1. Fe2O(BO3) [P21/c, #14]: r2SCAN+U bulk modulus B 155 GPa
2. TiNbCo2NiAl [C2/m, #12]: SevenNet-l3i5 (machine-learned potential) (remark: doubtful: the cell and its end members may not have kept one structure) formation energy referenced to the Cmmm phases of Ti2Co2NiAl and Nb2Co2NiAl 20.44 meV/atom
3. Ni2GeP [Pnma, #62]: DFT-r2SCAN DOS at EF 0.30 per eV per atom
4. PdAu2In4 [R-3m]: DFT-r2SCAN bulk modulus B 82 GPa
5. silicon diselenide [P21/c, #14], for T = 300 K: r2SCAN+rVV10 Λ_median of heat-carrying phonons 14 nm, median vg of heat-carrying phonons 1.3 km/s, τ_median of heat-conducting phonons 11 ps
6. Pt6SnBi [P4/mmm, #123]: DFT-r2SCAN unscreened plasma frequency 3.07 eV, RMS Fermi velocity 3.85 ×10⁵ m/s, ρ·λ 21.7 ×10⁻¹⁶ Ω m², lowest Drude plasma frequency 2.76 eV, highest plasma frequency ωp in any direction 3.21 eV, product of resistivity and electron mean free path along the most favourable axis 19.1 ×10⁻¹⁶ Ω m²
7. SmRh(110)/boron arsenide (110): r2SCAN+rVV10 d_min (film–substrate) 2.31 Å, interfacial dipole shift -1.16 eV
8. Cmcm Nb2B3(010) on Cc BiScO3(010): r2SCAN+rVV10 d_min (film–substrate) 2.00 Å
9. HfZr3Ti4N4 [Pm], neutral Zr interstitial, 24-atom cell, from the pure elements: r2SCAN+rVV10 formation energy 4.84 eV
10. potassium niobate [Amm2, #38], under biaxial strain of +1.6% in the (010) plane: r2SCAN+D3(BJ)-ATM mean atomic volume 13.2 A^3/atom; vs lab value: unstrained KNbO3 (Amm2): volume = 12.94 Å³/atom (diffraction)
11. AlPSe [P21/m]: RS-DDH calculated minimum direct band gap 1.769 eV
12. gold(001) on lanthanum aluminate (11−20): r2SCAN+rVV10 (remark: this method failed a lab check: a work of adhesion's change between two substrates) W_sep 0.94 J/m^2, interfacial work of adhesion (bounded above by 2γ of the metal) 0.94 J/m^2, contact angle θ 109 degrees
13. ZnIn2SnP4 [I-42m]: DFT-r2SCAN vibrational free energy F_vib at T = 50 K 39 meV/atom, vibrational free energy F_vib at T = 100 K 35 meV/atom, vibrational free energy F_vib at T = 200 K 18 meV/atom, vibrational free energy F_vib at T = 298 K -9 meV/atom, vibrational free energy F_vib at T = 600 K -133 meV/atom, vibrational free energy F_vib at T = 1000 K -355 meV/atom
14. KCuSbI6 [C2, #5]: r2SCAN+U+rVV10 mean atoms-in-molecules (AIM) charge on K 0.88 e, mean atoms-in-molecules (AIM) charge on Cu 0.38 e, mean atoms-in-molecules (AIM) charge on Sb 1.03 e, mean atoms-in-molecules (AIM) charge on I -0.38 e
15. Ag5CuB10O18 [P21, #4]: DFT-r2SCAN mean atomic volume 10.0 A^3/atom
16. diamond cubic Si [Fd-3m], As on Si's site, in the growth that favours it most: r2SCAN with HSE06 band edges (remark: further charges may be stable) formation energy (charge +1, Fermi level at VBM) -0.24 eV, formation energy (charge 0, Fermi level at VBM) 0.88 eV
17. AuCu/gallium arsenide (001): r2SCAN with HSE06 band edges (remark: this method failed its lab check) electron injection barrier 0.66 eV, hole injection barrier 0.57 eV
18. manganese ferrite [Cmcm, #63]: r2SCAN+U bulk modulus B 192 GPa; vs lab value: MnFe2O4 (spinel, Fd-3m): bulk modulus = 185 GPa
19. Fm-3m YB12(100) on Fm-3m YP(100): r2SCAN+rVV10 W_sep 2.08 J/m^2, d_min (film–substrate) 1.99 Å, contact potential difference V_CPD 0.834 eV
20. tantalum nitride (100)–monolayer molybdenum diselenide interface: r2SCAN+rVV10 interlayer distance 2.786 Å, contact work function 3.137 eV, ΔE_vac on adding the sheet 1.166 eV
21. ordered Mg0.75Hg0.25Te [P-43m, #215], Ni at the Mg position: r2SCAN+rVV10 with HSE06 band edges (+1/0) level relative to the valence band maximum 0.27 eV, (+1/0) level's depth below the conduction band minimum 1.71 eV, (0/-1) level relative to the valence band maximum 1.55 eV, (0/-1) level's depth below the conduction band minimum 0.43 eV
22. PbSn3Cl8 [Pm-3m, #221]: r2SCAN+rVV10 mean atomic volume 27.3 A^3/atom
23. Ca3MgIn [Cmcm], (110) surface, ending in Ca over Mg, Ca and In: DFT-r2SCAN perpendicular relaxation of the outermost calcium atoms away from the slab's central plane -0.01 Å
24. SrMg2O3 [Immm, #71]: DFT-r2SCAN (remark: without LO-TO splitting) highest optical phonon frequency at Γ 564 cm-1
25. YbAgSb [Pnma]: DFT-r2SCAN bulk modulus B 61 GPa
26. VPSe [Immm, #71], keeping the NbPSe lattice: DFT-PBEsol lowest zone-centre optic mode frequency (negative when imaginary) 125.5 cm-1
27. wurtzite boron phosphide, under biaxial strain of +0.75% in the (11-20) plane: GFN1-xTB (tight binding) mean atomic volume 12.1 A^3/atom; vs lab value: unstrained BP (F-43m): volume = 11.77 Å³/atom (diffraction)
28. YMnF7 [P21/c, #14]: r2SCAN+U bulk modulus B 62 GPa
29. olivine-type Mg2SnS4, F at the S position, Wyckoff 8d, x = 0.17, y = 0.5, z = 0.24: DFT-HSE06 (remark: further charges may be stable) (+1/-1) level relative to the valence band maximum 1.93 eV, (+1/-1) level's depth below the conduction band minimum 1.31 eV
30. Ti5Ga2C3 (10-11) [R-3m, #166]: DFT-r2SCAN surface energy per unit area 2.29 J/m^2
31. Nb2Cr4Ga3C3 [C2/c]: DFT-r2SCAN mean atoms-in-molecules (AIM) charge on Nb 1.41 e, mean atoms-in-molecules (AIM) charge on Cr 0.93 e, mean atoms-in-molecules (AIM) charge on Ga -0.52 e, mean atoms-in-molecules (AIM) charge on C -1.65 e
32. CdSi(As1−xPx)2 (x = 0.893) [I-42d, #122], randomly substituted solid solution: DFT-HSE06 calculated Eg^SOC 1.94 eV